Calculated properties

crystal, space group, case, method, "ΔG_pbx (pH 7, 0 V) [eV per atom]", atomic fraction lost to dissolution or gas evolution at pH 7 and 0 V (excluding O and H) [%], "V(O-containing solid products)/V(parent) at pH 7, E = 0 V"
MnCuAs, Pnma, pH: 7, "a Pourbaix diagram (r2SCAN, with tabulated energies of ions and oxides)", 0.46, 33, 0.0